Simulation summary

Ba2MgB6O12 (space group No. 148) / HSE06 / calculated band gap E_g: 7.08 eV; vs experiment: optical gap = 6.97 eV (single crystal, UV transmission cut-off)